Simulation summary

When LiSn3 (space group Pm-3m) is calculated with PBEsol, the electron-phonon-coupling-weighted log-average phonon energy is 8.0 meV, the intrinsic London penetration depth is 32 nm, the ξ_clean is 127 nm, the superconducting gap variation over the Fermi surface is 31 %, the product λ⟨ω²⟩ of EPC constant and mean square phonon frequency is 113 meV² and the thermodynamic critical field H_c at 0 K is 59 mT.

When cubic Ta (tantalum metal) (space group No. 229) is calculated with rev-vdW-DF2, the average volume per atom is 18 Å^3/atom. Experimentally, it has a volume of 18.06 Å³/atom (diffraction).

We ran HSE06, with the vacuum from r2SCAN+rVV10 on the (0001) surface of UO2F2 (space group R-3m) and found that its surface IP_HSE06 is 10.35 eV and its EA (HSE06, most stable surface) is 5.24 eV.

When cubic K3Cs (space group No. 225) is calculated with r2SCAN, the minimum optical phonon frequency ω_min at the Γ point (imaginary modes negative) is 44.98 cm⁻¹.

When monoclinic PbMn2V2O10H2 (space group No. 12) is calculated with r2SCAN+rVV10, the maximum atomic magnetic moment μ_max is 3.25 μ_B, the μ_0M is 0.00 T and the E(lowest non-FM order) − E(FM) is -9 meV per magnetic atom.

When Ni3Sb2S2 (space group C2/m) is calculated with r2SCAN+rVV10, the density ρ is 6.74 g/cm3, the E_hull (compound itself excluded from the hull) is 33 meV atom⁻¹, the cohesive energy E_c is 4.13 eV per atom and the DOS at E_F is 0.28 per eV per atom.

We ran G0W0 from r2SCAN on Cu2O3 (space group R-3c) (start: r²SCAN) and found that its fundamental gap from single-shot GW on top of r²SCAN is 1.04 eV, its minimum direct quasiparticle gap within a single spin channel (G_0W_0, r²SCAN starting point) is 1.09 eV, its CBM spin splitting (G0W0, r²SCAN starting point) is 0.00 eV and its exchange splitting of the valence band maximum from G₀W₀ on top of r²SCAN is 0.00 eV.

When orthorhombic BaZnO2 (barium zincate) (space group No. 63) (ion: Mn2+) is calculated with a hybrid's calculation of manganese's light (HSE06 ΔSCF on r2SCAN+U's structure, scaled to measurement), the photon energy of Mn(II) emission is 2.12 eV.